Computed values

r²SCANh gives Sc2Zr3Ir3Cu2Sn2Sb3 (Imm2) a calculated minimum direct band gap of 1.06 eV and a crystal density of 9.00 g/cc.
HSE06 predicts that TlAlSe2 (I4/mcm) has a calculated minimum direct band gap of 1.02 eV, a bandgap calculated with spin–orbit coupling (SOC) of 0.79 eV and a calculated smallest direct gap including spin–orbit coupling (SOC) of 0.83 eV.
HSE06 predicts that Ce2PbAt2 (P-3m1) has a calculated minimum direct band gap of 0.48 eV.
HSE06 predicts that C7H8AgN5O3 (P-1) has a calculated minimum direct band gap of 3.32 eV and a bandgap calculated with spin–orbit coupling (SOC) of 3.29 eV.
HSE06 gives YAgPd6O8 (Pm-3) a calculated minimum direct band gap of 0.52 eV, a bandgap calculated with spin–orbit coupling (SOC) of 0.44 eV and a calculated smallest direct gap including spin–orbit coupling (SOC) of 0.44 eV.
HSE06 gives Tb(SH)S (P2_1/m) (remark: 4f levels left out) a calculated minimum direct band gap of 3.04 eV.
HSE06 predicts that magnesium gallium oxide (Cm) has a calculated minimum direct band gap of 4.46 eV and a bandgap calculated with spin–orbit coupling (SOC) of 4.46 eV.
r²SCAN+U gives Mg2FeMoO6 (P1) a calculated minimum direct band gap of 1.03 eV.
HSE06 predicts that Na5MoO4N (Cmcm) has a calculated minimum direct band gap of 4.16 eV and a bandgap calculated with spin–orbit coupling (SOC) of 4.10 eV.
HSE06 predicts that Na4SnO3 (Cc) has a calculated minimum direct band gap of 2.77 eV and a bandgap calculated with spin–orbit coupling (SOC) of 2.62 eV.
HSE06 predicts that Na3TmI6 (C2) (remark: 4f levels left out) has a calculated minimum direct band gap of 4.50 eV, a bandgap calculated with spin–orbit coupling (SOC) of 4.09 eV and a calculated smallest direct gap including spin–orbit coupling (SOC) of 4.32 eV.
HSE06 gives C2H3AgN3O4Re (P-1) a calculated minimum direct band gap of 4.08 eV, a bandgap calculated with spin–orbit coupling (SOC) of 3.98 eV and a calculated smallest direct gap including spin–orbit coupling (SOC) of 4.04 eV.
HSE06 gives Ba3TeS2 (Immm) a calculated minimum direct band gap of 2.72 eV, a bandgap calculated with spin–orbit coupling (SOC) of 2.32 eV and a calculated smallest direct gap including spin–orbit coupling (SOC) of 2.54 eV.
HSE06 gives GaCr3Se5 (C2/m) a calculated minimum direct band gap of 1.13 eV.
HSE06 predicts that RbKAgO(NO3) (P4) has a calculated minimum direct band gap of 2.25 eV.
r²SCAN+rVV10 predicts that full-Heusler Ru2TiSn has a calculated minimum direct band gap of 0.24 eV.
HSE06 gives Lu2PuO6 (Immm) a calculated minimum direct band gap of 1.85 eV.
GW (G₀W₀@r²SCAN) gives BaTa2V2O11 (R-3m) a calculated minimum direct band gap of 4.66 eV, a QP weight at the VBM of 0.74, a Z factor at the conduction band edge of 0.77, a bandgap calculated with spin–orbit coupling (SOC) of 4.56 eV and a calculated smallest direct gap including spin–orbit coupling (SOC) of 4.56 eV. As measured, it has a band gap of 2.36 eV (powder, UV-vis diffuse reflectance).
HSE06 gives NaBaAlF6 (Pna2_1) a calculated minimum direct band gap of 9.48 eV and a bandgap calculated with spin–orbit coupling (SOC) of 9.48 eV.
HSE06 gives BaBiO2I (Cmcm) a calculated minimum direct band gap of 4.22 eV, a bandgap calculated with spin–orbit coupling (SOC) of 3.72 eV and a calculated smallest direct gap including spin–orbit coupling (SOC) of 3.83 eV.
r²SCANh predicts that cadmium monoantimonide (Pbca) (structure from r2SCAN with the rVV10 vdW correction) has a calculated minimum direct band gap of 0.95 eV.
HSE06 predicts that sodium carbodiimide (C2/m) has a calculated minimum direct band gap of 4.86 eV.
r²SCAN+rVV10 gives GeSCl (Cm) a calculated minimum direct band gap of 2.03 eV.
GW (G₀W₀@r²SCAN) predicts that 1:2 ordered perovskite barium magnesium niobium oxide has a calculated minimum direct band gap of 4.89 eV, a QP weight at the VBM of 0.75, a Z factor at the conduction band edge of 0.80, a bandgap calculated with spin–orbit coupling (SOC) of 4.69 eV and a calculated smallest direct gap including spin–orbit coupling (SOC) of 4.88 eV.